{"compound": "Ba3Ga2Al4", "space_group": "P-6m2", "method": "r2SCAN", "elastic shear modulus [GPa]": 27.3, "E [GPa]": 66.4, "Poisson's ratio": 0.21, "theoretical density [g/cm^3]": 3.99, "K [GPa]": 37.8, "universal anisotropy index A^U": 0.15}
{"compound": "Hg2B", "space_group": "P-3m1", "method": "PBEsol+D3", "remark": "doubtful: it includes the strain energy of another functional's geometry", "formation energy [eV/atom]": 0.37}
{"compound": "BaHgSe2", "space_group": "Pmc21", "system": "Cd on the Hg site (3-fold site), doped with 6.25% cadmium", "method": "MS-PBEl", "theoretical largest energy gap near the Fermi level [eV]": 1.120, "theoretical energy gap between occupied and unoccupied states [eV]": 1.120, "measured": "undoped BaHgSe2 (Pmc21): band gap = 1.56 eV (optical diffuse reflectance spectroscopy)"}
{"compound": "Ca2Cu(Te2O4F2)(TeO3)2", "space_group": "P-1", "method": "r2SCAN+U", "T_N [K]": 0.96, "mean-field ordering temperature [K]": 7.4, "paramagnetic Curie–Weiss temperature [K]": -7.4, "spin-wave bandwidth [meV]": 3.8, "spin-wave velocity along the fastest direction [km/s]": 3.1}
{"compound": "β-Ga2O3/β-AlIn0.25Ga0.75O3 on β-Ga2O3(−201)", "method": "a dielectric-dependent hybrid with spin–orbit coupling", "remark": "this method failed a lab check: barrier for holes", "valence band offset of β-Ga2O3 with respect to β-AlIn0.25Ga0.75O3 [eV]": 0.039}
{"compound": "Sr2BiAlS5", "space_group": "Cmc21", "method": "r2SCAN", "hole–LO-phonon Fröhlich coupling α_h": 2.85, "binding energy E_pol of a hole polaron [meV]": 85, "hole effective mass including the polaron correction [mₑ]": 2.0, "average longitudinal optical (LO) phonon energy [meV]": 29}
{"compound": "Li4ReO5", "space_group": "P-1", "method": "r2SCAN", "hole effective mass along a direction 10° from [101] [mₑ]": 6.8, "m_h* (14° from b*) [mₑ]": 14}
{"compound": "Ba5Re3O15Br", "space_group": "P63cm", "method": "HSE06", "high-frequency dielectric constant": 3.51, "RI": 1.87, "birefringence δ": 0.057, "sub-bandgap reflectance": 0.092, "α_el [Å³ per formula unit]": 44.7}
{"compound": "Y10RuCd3", "space_group": "P63/mmc", "method": "r2SCAN", "m(Ru) [μ_B]": -0.09}
{"compound": "Ti2Cd", "space_group": "I4/mmm", "method": "r2SCAN", "imaginary part of the interband dielectric function at 0.5 eV": 43, "imaginary part of the interband dielectric function at 0.75 eV": 48, "imaginary part of the interband dielectric function at 1 eV": 41, "imaginary part of the interband dielectric function at 1.25 eV": 39, "imaginary part of the interband dielectric function at 1.5 eV": 36, "imaginary part of the interband dielectric function at 2 eV": 23}
{"compound": "CsAuTe3", "space_group": "C2/c", "method": "PBEsol", "shear modulus (VRH average) [GPa]": 8.10, "isotropic Young's modulus in the Voigt–Reuss–Hill (VRH) scheme [GPa]": 21.05, "maximum phonon frequency at Γ (simulation cell) [1/cm]": 183.1, "VRH Poisson's ratio": 0.299, "v_L (polycrystal) [km/s]": 2.075, "S-wave velocity of the polycrystalline material [km/s]": 1.110}
{"compound": "Ta2Ni2Pt", "space_group": "P4/mbm", "method": "r2SCAN", "modulus of the nickel nuclear quadrupole coupling e²Qq/h [MHz]": 22.9, "highest pure quadrupole resonance frequency of nickel [MHz]": 11.5}
{"compound": "Ba3In2P4", "space_group": "C2/c", "method": "r2SCAN+rVV10", "occupied P 3p band center relative to the valence band maximum [eV]": -1.66}
{"compound": "Pnma IrSi(011) on P3221 SiO2(10-10)", "method": "r2SCAN+rVV10", "d_min (film–substrate) [angstrom]": 1.63}
{"compound": "ThIrSi3", "space_group": "I4mm", "method": "r2SCAN", "energy below which phonons contribute half of the electrical resistivity at 77 K [meV]": 11}
{"compound": "H3SBr", "space_group": "R3m", "system": "+3% strain applied along the [1-100] axis", "method": "optB88-vdW", "V/N [Å3/atom]": 15.4}
{"compound": "La2TeO5", "space_group": "P21/c", "method": "r2SCAN", "La 5d orbital occupancy per atom": 1.1, "occupied La 5d band center relative to the valence band maximum [eV]": -2.87, "La 4f orbital occupancy per atom": 0.2, "occupied La 4f band center relative to the valence band maximum [eV]": -1.96, "Te 5s orbital occupancy per atom": 1.4, "occupied Te 5s band center relative to the valence band maximum [eV]": -8.41}
{"compound": "FeRuO4", "space_group": "P21/c", "method": "r2SCAN+U and HSE06", "static k value": 40.9}
{"compound": "Sc5Sn2Si2", "space_group": "Cmce", "method": "r2SCAN", "⟨ε_2^inter⟩ (800–2500 nm)": 32}
{"compound": "ZrIrSn", "space_group": "P-62c", "method": "r2SCAN", "reflectivity at 450 nm [%]": 47, "reflectivity at 550 nm [%]": 53, "reflectivity at 633 nm [%]": 53, "reflectivity at 650 nm [%]": 52}
{"compound": "UNi2P2", "space_group": "I4/mmm", "method": "r2SCAN", "mean net atomic charge of U from Bader analysis [e]": 1.61, "mean net atomic charge of Ni from Bader analysis [e]": 0.02, "mean net atomic charge of P from Bader analysis [e]": -0.82}
{"compound": "trigonal Y2O2S", "method": "r2SCAN", "1D u_rms(Y) at 298 K [angstrom]": 0.064, "1D u_rms(O) at 298 K [angstrom]": 0.074, "1D u_rms(S) at 298 K [angstrom]": 0.074}
{"compound": "PrPt3In2", "space_group": "Pnma", "method": "r2SCAN", "formation energy [eV/atom]": -0.88}
{"compound": "Pb7Bi4Se13", "space_group": "C2/m", "system": "geometry optimized at the r²SCAN+rVV10 level", "method": "G0W0 from HSE06", "theoretical smallest valence-to-conduction band separation at the same k-point [eV]": 1.01, "measured": "band gap = 0.29 eV (monoclinic)"}
{"compound": "LiCuMgF6", "space_group": "P42nm", "method": "r2SCAN shifted to the HSE06 gap", "E_onset (direct absorption, α = 1/μm) [eV]": 4.12, "theoretical absorption onset energy minus bandgap [eV]": 0.02, "E_onset (direct absorption, α = 10/μm) [eV]": 4.16, "direct optical absorption coefficient α at λ = 589 nm [per μm]": 0.00, "photovoltaic efficiency limit of a 0.5 μm film from direct optical transitions [%]": 0.0}
{"compound": "CuAt2O6", "space_group": "P21", "method": "r2SCAN+U", "total magnetic moment per atom [μ_B/atom]": 0.00}
{"compound": "AcCl3", "space_group": "P63/m", "system": "at 600 K", "method": "r2SCAN+rVV10", "median mean free path of heat carriers [nm]": 14, "κ-weighted median phonon speed [km/s]": 1.8, "median lifetime of heat-carrying phonons [ps]": 5.8}
{"compound": "Co3Al2Si3(010)", "space_group": "P-1", "system": "terminated by Si over Al", "method": "r2SCAN", "work function [eV]": 4.52}
{"compound": "Ca2Pd5As2", "space_group": "P4/mmm", "method": "r2SCAN", "average Bader volume per Ca atom [Å³]": 12.7, "average Bader volume per Pd atom [Å³]": 19.7, "average Bader volume per As atom [Å³]": 19.1}
{"compound": "TeO3(01-12) [R-3c] grown on Ta2O5(111) [C2/c]", "method": "r2SCAN+rVV10", "interface separation energy [J/m²]": 1.74, "d_min (film–substrate) [angstrom]": 1.86, "interfacial dipole shift [eV]": 1.52}
{"compound": "LuSeO3F", "space_group": "P-1", "system": "-1.5% biaxial strain in (001), no Poisson relaxation", "method": "HSE06", "remark": "doubtful", "theoretical minimum direct band gap [eV]": 5.541, "E_strain [meV per atom]": 4.963, "average in-plane normal stress (+ tensile, − compressive) [GPa]": -2.966}
{"compound": "LaAu2Al", "space_group": "R-3m", "method": "r2SCAN", "electronic density of states at the Fermi level N(E_F) [per eV per atom]": 0.70}